When C9H12N2O5 (P21) is calculated with HSE, the calculated smallest valence-to-conduction band separation at the same k-point is 4.08 eV and the calculated band gap with SOC is 3.94 eV.

Experiment gives BaAl2O(BO3)2 (R32) an optical gap of 6.19 eV. When BaAl$_{2}$O(BO$_{3}$)$_{2}$ (#155) is calculated with GW (G₀W₀@r²SCAN), the calculated smallest valence-to-conduction band separation at the same k-point is 8.02 eV, the quasiparticle weight at the valence band maximum is 0.81, the CBM quasiparticle weight Z is 0.88, the calculated band gap with SOC is 8.01 eV and the calculated minimum direct band gap with spin-orbit coupling is 8.01 eV.

We ran HSE on CaGeN2 (I-42d) and found that its calculated smallest valence-to-conduction band separation at the same k-point is 3.91 eV.

We ran HSE on Cs$_{3}$V$_{4}$O$_{8}$(TeO$_{3}$)$_{2}$Cl (#58) and found that its calculated smallest valence-to-conduction band separation at the same k-point is 3.40 eV and its calculated band gap with SOC is 3.36 eV.

We ran HSE on cesium pentatitanate (#12) and found that its calculated smallest valence-to-conduction band separation at the same k-point is 4.70 eV and its calculated band gap with SOC is 4.65 eV.

When Bi2O2Se (I4/mmm) is calculated with HSE, the calculated smallest valence-to-conduction band separation at the same k-point is 2.20 eV.

We ran r²SCAN on Ag$_{2}$CdZnF$_{8}$ (#2) and found that its calculated smallest valence-to-conduction band separation at the same k-point is 1.05 eV.

We ran HSE on KLaMgS$_{3}$ (#62) and found that its calculated smallest valence-to-conduction band separation at the same k-point is 3.70 eV and its calculated band gap with SOC is 3.61 eV.

Experimentally, Ba2MgSi2O7 (phase not stated) has a band gap of 7.44 eV (approximate, host of Eu-doped phosphor, photoluminescence excitation). When barium magnesium disilicate (#113) is calculated with HSE, the calculated smallest valence-to-conduction band separation at the same k-point is 6.37 eV and the calculated band gap with SOC is 6.27 eV.

We ran HSE on Sr$_{2}$Ti$_{7}$O$_{16}$ (#148) and found that its calculated smallest valence-to-conduction band separation at the same k-point is 4.22 eV and its calculated band gap with SOC is 4.16 eV.

When NdYCrN$_{4}$ (#11) is calculated with HSE (remark: 4f levels left out), the calculated smallest valence-to-conduction band separation at the same k-point is 2.32 eV.

When Rb$_{3}$YNp$_{2}$S$_{6}$ (#12) is calculated with HSE, the calculated smallest valence-to-conduction band separation at the same k-point is 1.79 eV.

We ran HSE on K$_{4}$CdP$_{2}$ (#166) and found that its calculated smallest valence-to-conduction band separation at the same k-point is 1.62 eV and its calculated band gap with SOC is 1.52 eV.

In experiments on MnPS3 (C2/m), the band gap is 3.0 eV. When manganese phosphorus trisulfide (#162) is calculated with r²SCAN+rVV10, the calculated smallest valence-to-conduction band separation at the same k-point is 1.94 eV.

When MnSn$_{2}$F$_{6}$ (#15) is calculated with HSE, the calculated smallest valence-to-conduction band separation at the same k-point is 4.21 eV and the calculated band gap with SOC is 4.10 eV.

When SrCrTiO$_{6}$ (#2) is calculated with r²SCAN, the calculated smallest valence-to-conduction band separation at the same k-point is 2.08 eV.

We ran r²SCAN+rVV10 on YBiTe$_{3}$ (#11) and found that its calculated smallest valence-to-conduction band separation at the same k-point is 1.34 eV and its calculated band gap with SOC is 0.34 eV.

We ran r²SCAN on Na$_{2}$RuO$_{4}$ (#14) and found that its calculated smallest valence-to-conduction band separation at the same k-point is 1.17 eV.

We ran r²SCAN on TlFeVS3 (P21/m) and found that its calculated smallest valence-to-conduction band separation at the same k-point is 0.51 eV and its calculated band gap with SOC is 0.37 eV.

When NaTlNpCl6 (P-31c) is calculated with HSE, the calculated smallest valence-to-conduction band separation at the same k-point is 3.09 eV.

We ran r²SCAN on Li$_{2}$DyYS$_{4}$ (#10) (remark: 4f levels left out) and found that its calculated smallest valence-to-conduction band separation at the same k-point is 2.35 eV.

When CrV$_{3}$O$_{10}$ (#115) is calculated with HSE, the calculated smallest valence-to-conduction band separation at the same k-point is 1.36 eV.

Experiment gives CsYHgSe3 (Cmcm) a band gap of 2.54 eV (orthorhombic, single crystal, (001) face, measured on (001) crystal face). We ran r²SCAN0 on CsYHgSe3 (Cmcm) and found that its calculated smallest valence-to-conduction band separation at the same k-point is 3.27 eV.

When chalcopyrite MgSnAs$_{2}$ is calculated with r²SCANh, the calculated smallest valence-to-conduction band separation at the same k-point is 1.45 eV, the calculated band gap with SOC is 1.37 eV, the density is 4.43 g/cm^3 and the formation energy ΔE$_{cp}$ relative to the most competing phases is -44 meV/atom.

We ran HSE06+D3 on Tl2BaTe2 (R-3m) and found that its calculated smallest valence-to-conduction band separation at the same k-point is 2.10 eV, its calculated band gap with SOC is 1.44 eV, its density is 7.30 g/cm^3 and its formation energy ΔE$_{cp}$ relative to the most competing phases is 8 meV/atom.

We ran r²SCAN+rVV10 on LaI$_{4}$ (#2) and found that its calculated smallest valence-to-conduction band separation at the same k-point is 1.87 eV and its calculated band gap with SOC is 1.74 eV.

We ran HSE on Mg₂AsBr (R3̄m) and found that its calculated smallest valence-to-conduction band separation at the same k-point is 1.66 eV and its density is 3.69 g/cm^3.

When Y$_{3}$Ag$_{3}$HfSe$_{8}$ (#166) is calculated with HSE, the calculated smallest valence-to-conduction band separation at the same k-point is 2.09 eV, the calculated band gap with SOC is 1.92 eV and the calculated minimum direct band gap with spin-orbit coupling is 1.96 eV.

When SnV$_{3}$O$_{9}$ (#9) is calculated with HSE, the calculated smallest valence-to-conduction band separation at the same k-point is 1.89 eV and the calculated band gap with SOC is 1.79 eV.

We ran optB86b-vdW on monoclinic strontium chromate and found that its calculated smallest valence-to-conduction band separation at the same k-point is 2.79 eV.

We ran HSE on zinc orthotellurate (#15) and found that its calculated smallest valence-to-conduction band separation at the same k-point is 3.32 eV, its calculated band gap with SOC is 3.23 eV and its calculated minimum direct band gap with spin-orbit coupling is 3.33 eV.

When Cu$_{2}$MgI$_{4}$ (#111) is calculated with HSE, the calculated smallest valence-to-conduction band separation at the same k-point is 3.37 eV, the calculated band gap with SOC is 3.14 eV and the calculated minimum direct band gap with spin-orbit coupling is 3.14 eV.